Computed values

hexagonal CoPd in P-6m2, double counting: fixed, kelvin: 600 / PBEsol+DMFT at 600 K with a fixed double counting, paramagnetic / paramagnet's gap by DMFT 0.0 eV / mass enhancement by DMFT 3.9 / electronic heat capacity coefficient γ by DMFT, per formula unit 69.6 mJ/(mol K²) / paramagnet's largest lasting local moment along one axis by DMFT 1.6 μB / largest instantaneous local moment along one axis by DMFT 1.91 μB; vs experimental value: Pd0.5Co0.5 (alloy): band gap = 0 eV (metallic, no gap)
SnS in Pnma / HSE06+D3 / formation energy -0.54 eV per atom; vs experimental value: formation enthalpy = -100 kJ/mol, or -0.518 eV/atom (298 K)
cubic ThVN<sub>3</sub> in Pm-3m / r²SCAN / formation energy -1.39 eV per atom
PrPt2H2 in P6/mmm, (11-20) surface / r²SCAN / work function 3.97 eV
orthorhombic BaPdBi<sub>2</sub> in Cmcm / r²SCAN+rVV10, for the best-conducting or the mean polarisation / energy of the lowest plasmon for the best-conducting or the mean polarisation 10.55 eV
Cs3Pt2Sc3S10 in Cm / r²SCAN+rVV10 / theoretical band gap 1.57 eV
monoclinic Bi<sub>2</sub>ScAlO<sub>6</sub> in C2/m, in the Bi<sub>2</sub>FeAlO<sub>6</sub> lattice / GGA-PBEsol / theoretical smallest direct gap 1.466 eV
rhombohedral Eu<sub>2</sub>PH in R-3m / r²SCAN+U / energy of the trivalent state above the divalent one 0.81 eV per ion / shrinkage in volume from the divalent to the trivalent state 15.8 %
rhombohedral ReMnPt<sub>4</sub>Ga<sub>2</sub> in R-3m / GGA-PBEsol (remark: doubtful) / magnetic moment 0.59 μB per atom
Cs2CdCl2F2 in I4/mmm / r²SCAN+rVV10 / volume 25.6 Å³ per atom
cubic ZrOsTe in F-43m / HSE / theoretical least direct gap 0.98 eV
monoclinic LiCaFeAs<sub>2</sub> in P2<sub>1</sub>/c / r²SCAN / magnetic moment 0.00 μB per atom
hexagonal MnIr<sub>2</sub>B<sub>3</sub> in P-62m / r²SCAN / volume 9.9 Å³ per atom
BaZnAsF in P4/nmm / r²SCAN / density 5.75 g/cm³ / energy above competing phases -25 meV/atom / cohesive energy 3.93 eV/atom
cubic LaI<sub>2</sub> (lanthanum diiodide) in Fm-3m / r²SCAN / formation energy -1.55 eV per atom
tetragonal TaP (tantalum phosphide) in I4<sub>1</sub>md / r²SCAN / shear modulus 128 GPa / Young's modulus 320 GPa
tetragonal ZrScN<sub>2</sub> in P4/mmm, 1:1 superlattice / GGA-PBEsol / density of states within about 0.4 eV of the Fermi level 0.217 states/eV per atom / Drude plasma energy (mean over directions) 6.681 eV / Drude plasma energy (in the basal plane) 6.729 eV / Drude plasma energy (along c) 6.585 eV / resistivity times mean free path, ρλ (mean over directions) 10.57 10⁻¹⁶ Ω m² / resistivity times mean free path, ρλ (in the basal plane) 10.43 10⁻¹⁶ Ω m²
monoclinic Li<sub>2</sub>CoO<sub>3</sub> in C2/m / r²SCAN+U / theoretical least direct gap 1.62 eV
tetragonal LiBa<sub>2</sub>ScO<sub>4</sub> in P4/mmm / r²SCAN / density 4.77 g/cm³ / energy above competing phases 81 meV/atom / cohesive energy 5.55 eV/atom
tetragonal Cs<sub>5</sub>LaTe<sub>8</sub> in I-4 / r²SCAN+rVV10 / density 4.63 g/cm³ / energy above competing phases 55 meV/atom / cohesive energy 3.12 eV/atom
ZrTi2N3 in I4/mmm / GGA-PBE / theoretical band gap 0.00 eV
Sc2RhIr in Fm-3m / GGA-PBEsol / density 9.87 g/cm³ / states at Fermi level 0.28 per eV per atom
triclinic LiMnO<sub>2</sub> (lithium manganese(III) oxide) in P-1 / r²SCAN+U+rVV10 / magnetic moment 0.00 μB per atom
tetragonal Mn<sub>2</sub>NiRh in P4/mmm / r²SCAN / formation energy -0.38 eV per atom
monoclinic BiAuBr<sub>6</sub> in C2/c / r²SCAN+D4 / frequency of ²⁰⁹Bi's highest NQR line 60.0 MHz
Mg2CdZn3O6 in Pmmm, -0.8% biaxial strain in the (001) plane / GGA-PBEsol / energy relative to the unstrained cell 1.381 meV/atom / mean in-plane stress, positive in tension -2.477 GPa
orthorhombic CuAl<sub>3</sub> in Cmmm / PET-OMAD-S (machine-learned potential) / volume 14.7 Å³ per atom
beta-sodium disulfide in P6<sub>3</sub>/mmc, (11-20) slab, 8.9 Å thick film / GGA-PBEsol / theoretical smallest direct gap 1.382 eV
D019 MoRh<sub>3</sub> / GGA-PBEsol / volume 13.8 Å³ per atom; vs experimental value: volume = 14.02 Å³/atom (diffraction)
VMnRh2 in Fm-3m, double counting: fixed, kelvin: 600 / PBEsol+DMFT at 600 K with a fixed double counting / magnetic ions' share of the states at the poorer edge of the gap by DMFT, taken as 0 if there is no gap or a wide band sets it 0.0 %
tetragonal Cr<sub>3</sub>O<sub>2</sub>F<sub>4</sub> in P4<sub>1</sub>2<sub>1</sub>2 / r²SCAN+rVV10 / magnetic moment 1.11 μB per atom
HfZr2N3 in Immm, (010) surface, 6.8 Å film / SevenNet-l3i5 (machine-learned potential) / surface energy 1.27 J/m²